Computed values

Formula; Symmetry; Case; Method; Remark; Result; measured
Mg₄Pt₇Ga₆; Im3̄m; -; r2SCAN; -; "interband ε2 (0.5 eV) 69; interband ε2 (0.75 eV) 42; interband ε2 (1 eV) 40; interband ε2 (1.25 eV) 30; interband ε2 (1.5 eV) 14; interband ε2 (2 eV) 14"; -
anatase titanium(IV) oxide; I4₁/amd; -; GFN1-xTB (tight binding); -; calculated band gap 1.7 eV; band gap = 3.4 eV
SrCa(O₂)₂; C2/m; free carriers (electrons); r²SCAN+SOC; -; "Seebeck coefficient at 300 K (doping 1e+18 per cm³) -634 μV/K; Seebeck coefficient at 300 K (doping 1e+19 per cm³) -436 μV/K; Seebeck coefficient at 300 K (doping 1e+20 per cm³) -243 μV/K; Seebeck coefficient at 300 K (doping 1e+21 per cm³) -70 μV/K"; -
Y₂AsP; P4/mmm; -; r2SCAN; -; "absorption of a small sphere in water (400 to 700 nm) 12 μm²/μm³; absorption of a small sphere in water (700 to 1350 nm) 3.8 μm²/μm³"; -
NiPd₄Pt₂; Cmmm; -; r2SCAN; -; "unscreened plasma energy of free electrons 6.03 eV; least unscreened plasma energy over polarisations 4.45 eV; plasmonic quality −ε1/ε2 at 633 nm 1.0; sunlight absorbed by an opaque piece 23 %; daylight through a 10 nm film 21 %; width of hyperbolic range 0.00 eV"; -
Mo2Se3S; P3m1; -; r²SCAN+rVV10; -; volume 20 Å³ per atom; -
Ge₄SeS₃; P1̄; substitutional F impurity at the Se site (F_Se); r²SCAN+rVV10 with HSE06 band edges; further charges may be stable; classical barrier to nonradiative capture (hole capture at charge -1) 0.25 eV; -
cubic diindium trioxide; -; F at an interstitial site complexed with a substitutional Ga impurity at the In site (Fᵢ–Ga_In); HSE06; "Ga_In–F_i(+1) can rearrange into a lower defect; Ga_In–F_i(+1) is lower with its parts further apart; Ga_In–F_i can rearrange into a lower defect"; net spin moment (charge +1) 2 μB; -
Cs2Ce2TeS3; P3m1; -; r²SCAN+rVV10; -; "energy above hull 20 meV/atom; cohesive energy 4.75 eV/atom; density 4.74 g/cm³; formation energy with spin-orbit coupling -1.962 eV/atom"; -
Zr₂Pd₉Sb; P4/mmm; -; r2SCAN; -; "unscreened plasma energy of free electrons 2.50 eV; least unscreened plasma energy over polarisations 1.51 eV; sunlight absorbed by an opaque piece 42 %; daylight through a 10 nm film 11 %; width of hyperbolic range 0.00 eV; mean interband ε2 from 800 to 2500 nm 32"; -
Ra₂NdTaO₆; Fm3̄m; -; r2SCAN; -; formation energy -3.3 eV per atom; -
CsPd2Bi2; C2/m; -; r²SCAN+rVV10; -; volume 31 Å³ per atom; -